CsBa2LuS4 [Cmmm]
functional: r2SCAN+rVV10
cell volume per atom: 30.0 Å3/atom

Li3MnH5 [Cm]
functional: r2SCAN
cell volume per atom: 9.3 Å3/atom

RbSnAs [P63mc]
functional: r2SCAN+rVV10
cell volume per atom: 33.0 Å3/atom

ruthenium silicide RuSi<sub>2</sub> [Fm-3m]
functional: optB88-vdW
cell volume per atom: 15.5 Å3/atom

KNaAg3F5 [I4mm]
functional: r2SCAN+U
cell volume per atom: 15.2 Å3/atom

AsIO<sub>4</sub> [C2/c]
functional: r2SCAN+D4
cell volume per atom: 15.5 Å3/atom

KLi3Br4 [I-42m]
functional: r2SCAN
cell volume per atom: 27.0 Å3/atom

Ta4Co7Cu [C2/m], +0.5% biaxial strain in the (100) plane
functional: PBEsol
cell volume per atom: 12.5 Å3/atom

niobium ruthenium nitride NbRuN [P4/nmm]
functional: r2SCAN
cell volume per atom: 12.0 Å3/atom

ordered Cs<sub>0.25</sub>Na<sub>0.75</sub>I [Pm-3m]
functional: PBEsol
cell volume per atom: 41.1 Å3/atom

InAlP2 [P3m1]
functional: PBEsol
cell volume per atom: 22.8 Å3/atom

antifluorite lithium selenide [Fm-3m], -1% axial strain in the [111] direction
functional: PET-MAD-S 1.6 (machine-learned potential)
cell volume per atom: 17.7 Å3/atom
observed: unstrained Li2Se (Fm-3m): volume 18.05 Å³/atom (diffraction)